DFT results

Q: What does r2SCAN+rVV10 give for fcc rhodium (111) grown on C15 MgCu2 (111)?
A: The work of separation is 3.82 J/m², the shortest distance across is 2.40 Å and the contact potential is 0.68 eV.

Task: estimate the r2SCAN+rVV10 result for amorphous 79ZnO-21SnO2 (mol%) (remark: a learned potential made the glass).
Answer: harmonic heat capacity (500 K) 0.524 J/(g K) and harmonic heat capacity (600 K) 0.538 J/(g K)

Q: What does HSE give for PbGaHf4As6 in I-42m, tetragonal?
A: The volume is 19.6 Å³ per atom.

Q: What does r2SCAN+rVV10 give for antifluorite sodium oxide (111) grown on cubic ceria (111)?
A: The work of separation is 0.973 J/m², the shortest distance across is 2.57 Å and the interface dipole is -2.60 eV.

Task: estimate the r2SCAN+rVV10 result for Na6(PO4)2·H2O in C2/c, monoclinic.
Answer: theoretical band gap 5.40 eV

Q: What does r²SCAN give for Ti2Hf3Sb3 in P6_3/mcm, hexagonal?
A: The electrons per atom (filled shells, Hf 5d) is 3.3, the band centre from the Fermi level (filled shells, Hf 5d) is -2.40 eV, the electrons per atom (filled shells, Ti 3d) is 3.1, the band centre from the Fermi level (filled shells, Ti 3d) is -1.71 eV, the electrons per atom (filled shells, Sb 5s) is 1.4 and the band centre from the Fermi level (filled shells, Sb 5s) is -10.91 eV.

Task: estimate the HSE06 with spin–orbit coupling result for holes in Ba2Zn3As2O2 in I4/mmm.
Answer: Seebeck coefficient at 600 K (doping 1e+18 per cm³) 556 μV/K, Seebeck coefficient at 600 K (doping 1e+19 per cm³) 362 μV/K, Seebeck coefficient at 600 K (doping 1e+20 per cm³) 191 μV/K and Seebeck coefficient at 600 K (doping 1e+21 per cm³) 73 μV/K

Task: estimate the r2SCAN+U+rVV10 result for CoRe2O8·4H2O in P-1.
Answer: electrons per atom (filled shells, Co 3d) 7.1, band centre from the valence band top (filled shells, Co 3d) -2.01 eV, electrons per atom (filled shells, Re 5d) 3.9, band centre from the valence band top (filled shells, Re 5d) -5.40 eV, electrons per atom (filled shells, O 2p) 4.8 and band centre from the valence band top (filled shells, O 2p) -3.56 eV

Q: What does r²SCAN give for HgKF2 in Pm, monoclinic?
A: The electron mass (at 5° from the normal to the bc plane) is 0.75 m_e, the electron mass (along b) is 1.2 m_e and the electron mass (at 5° from c) is 2.2 m_e.

Task: estimate the DFT-LDA result for GaCo2Fe in Fm-3m, cubic.
Answer: density of states within about 0.2 eV of the Fermi level 0.363 states/eV per atom, mean Fermi velocity 4.975 10⁵ m/s, spin polarisation near the Fermi level 26.62 % and largest spin moment on one atom 2.658 μB

Task: estimate the MACE-MPA-0 (machine-learned potential) result for PdZr6Sb in Pm-3, cubic.
Answer: volume 21.0 Å³ per atom

Q: What does r2SCAN+rVV10 give for Au2AgK3Cl9 in P-3m1, trigonal?
A: The absorption of a small sphere in water (400 to 700 nm) is 19 μm²/μm³ and the absorption of a small sphere in water (700 to 1350 nm) is 42 μm²/μm³.

Task: estimate the r²SCAN result for InAu3Pd6 in P2_1/m, monoclinic.
Answer: plasma frequency 4.47 eV, rms Fermi velocity 4.93 ×10⁵ m/s, resistivity times mean free path 14.2 ×10⁻¹⁶ Ω m², lowest plasma frequency 4.22 eV, highest plasma frequency 4.72 eV and resistivity times mean free path along best axis 13.0 ×10⁻¹⁶ Ω m²

Q: What does r2SCAN+U and HSE06 give for SnMnTeO6 in P321, trigonal?
A: The static dielectric constant is 10.8.

Q: What does r2SCAN+rVV10 with HSE06 band edges give for H_i in calcium selenogallate in I422, tetragonal (defect formation energy minimized over growth conditions)?
A: The formation energy with Fermi level in mid gap is 1.70 eV.

Q: What does r2SCAN+rVV10 with HSE06 band edges give for Cl_S in Ge2P2S6 in Pc, monoclinic (2a site (0.48, 0.45, 0.28), most favorable growth conditions for the defect)?
A: The formation energy with Fermi level at valence band top (charge +1) is -0.29 eV and the formation energy with Fermi level at valence band top (charge -1) is 2.33 eV.

Task: estimate the r2SCAN+rVV10 with dielectric-dependent hybrid r2SCAN band edges result for the cubic gallium antimonide (100)/zinc-blende aluminum antimonide (100) heterojunction, fit 2 (remark: this method missed its lab check).
Answer: conduction offset (film less substrate) -0.56 eV
When the interface of GaSb with AlSb is measured, the conduction band offset is 0.5 eV (AlSb's edge is the higher, superlattice).

Q: What does r²SCAN give for MnBPO in Pmc2_1, orthorhombic?
A: The density is 3.75 g/cm³.

Task: estimate the GGA-PBEsol result for NiFe5Co4 in P2/m, monoclinic.
Answer: net magnetic moment 2.06 μB per atom
In the lab, NiFe5Co4 (alloy, Im-3m) shows a saturation moment per atom of 2.126 μB (300 K, VSM saturation at room temperature).

Q: What does HSE give for Se_i in ordered Hg0.5Zn0.5Se in Pna2_1, orthorhombic?
A: The transition level above valence band (+2/+1) is 0.31 eV, the transition level below conduction band (+2/+1) is 0.76 eV, the transition level above valence band (+1/0) is 0.39 eV and the transition level below conduction band (+1/0) is 0.68 eV.

Q: What does r2SCAN with HSE06's shift give for amorphous 58.6ZrO2-14.9Ga2O3-26.4WO3 (mol%) (remark: a learned potential made the glass)?
A: The theoretical Tauc gap is 4.167 eV and the refractive index at 633 nm is 2.068.

Task: estimate the r²SCAN result for Ga3Zn7 in P-1, triclinic.
Answer: states at the Fermi level per eV per atom of its element (Zn 3d) 0.009, states at the Fermi level per eV per atom of its element (Ga 4s) 0.064 and states at the Fermi level per eV per atom of its element (Ga 4p) 0.35

Q: What does r2SCAN+rVV10 give for C5H4Br2S4 in P2_1/c, monoclinic?
A: The mean Bader basin volume (C) is 9.9 Å³, the mean Bader basin volume (H) is 6.1 Å³, the mean Bader basin volume (S) is 25.3 Å³ and the mean Bader basin volume (Br) is 35.2 Å³.

Task: estimate the r²SCAN result for a self-trapped hole in Ca3In2Si3O12 in Ia-3d.
Answer: trapping energy 0.88 eV, level above valence band 2.52 eV and distortion energy 1.64 eV